DFT results

We ran r²SCAN on La₃NbN₄ (#31) and found that its avg. Bader vol. (La) is 24.1 Å^3, its avg. Bader vol. (Nb) is 12.8 Å^3 and its avg. Bader vol. (N) is 17.4 Å^3.

When Sr₃La₂YTe₆ (#12) is calculated with r²SCAN+rVV10, the partial DOS of Sr 4d states at EF per eV and Sr atom is 0.33, the partial DOS of La 5d states at EF per eV and La atom is 1.20, the partial DOS of La 4f states at EF per eV and La atom is 0.16, the partial DOS of Y 4d states at EF per eV and Y atom is 0.98, the partial DOS of Te 5s states at EF per eV and Te atom is 0.003 and the partial DOS of Te 5p states at EF per eV and Te atom is 0.063.

We ran r²SCAN on Ba₄Au₃Ga (#25) and found that its compression modulus is 30 GPa.

We ran r²SCAN+rVV10, against HSE06's band edges on Hg on Al's site in AgCd2AlTe4 (I-42m) and found that its donor ionization energy is 1.73 eV, its acceptor level above the VBM is 0.13 eV and its deepest defect transition level, from the nearer of the VBM and CBM is 0.13 eV.

When HfTiTe₄ (2L) is calculated with r²SCAN+rVV10, the out-of-plane interlayer force constant per unit area is 54.6 GPa/nm, the interlayer shear force constant per unit area is 21.3 GPa/nm and the gap between the layers' outermost nuclei is 3.224 Å.

We ran r²SCAN+rVV10 on ordered PuI₀.₅Br₁.₅ (#12) and found that its DOS-weighted average of E − EF over occupied Br 4p states is -4.90 eV.

When the (101) surface of Mn(OH)Cl (Pnma) (ending in Cl over Cl and H, from the bulk band edges) is calculated with r²SCAN+U+rVV10, the E_vac − E_VBM is 6.68 eV.

When holes in BaMo2TeO9 (P21) is calculated with r²SCAN + spin-orbit coupling (remark: The holes are so heavy that they may hop rather than move in bands, which the calculation assumes), the S at carrier concentration 1e+18 cm⁻³ and T = 600 K is 775 μV/K, the S at carrier concentration 1e+19 cm⁻³ and T = 600 K is 577 μV/K, the S at carrier concentration 1e+20 cm⁻³ and T = 600 K is 378 μV/K and the S at carrier concentration 1e+21 cm⁻³ and T = 600 K is 180 μV/K.

When Zr5Nb2 (I4/mmm) is calculated with r²SCAN, the real part of the dielectric constant at a wavelength of 633 nm is -6.2 and the imaginary part of the dielectric function at 633 nm is 16.

We ran r²SCAN on Sc₄Pd₂AgAu (#166) and found that its computed band-gap energy is 0.00 eV.

When Pt₂CuS₄ (#10) is calculated with DFT-LDA, the computed highest occupied to lowest unoccupied eigenvalue gap is 0.070 eV.

When Na₂In₂GeS₆ (#9) (geometry optimized at the r²SCAN+rVV10 level) is calculated with HISS, the computed direct band gap is 3.87 eV. Experiment gives it a band gap of 3.17 eV (powder, 298 K, UV-vis diffuse reflectance).

When BaNi₃Zn₂ (#191) is calculated with r²SCAN, the reflectance at a wavelength of 450 nm is 47 %, the reflectance at a wavelength of 550 nm is 52 %, the reflectance at a wavelength of 633 nm is 59 % and the reflectance at a wavelength of 650 nm is 60 %.

We ran r²SCAN with independent particles and HSE06's gap, at long wavelengths on K₂CuCdSiAs₃ (#6) and found that its IPA birefringence Δn(0) in the static limit is 1.331 and its static refractive index in the independent-particle approximation is 2.93.

We ran r²SCAN on YbAlB4 (Pbam) and found that its Fermi-level DOS including spin-orbit effects is 0.46 per eV per atom.

When the 237Np Mössbauer spectrum of CaNpTiO6 (P-31c) is calculated with r²SCAN, the Np Mössbauer shift δ (w.r.t. NpAl₂) is -60 mm/s.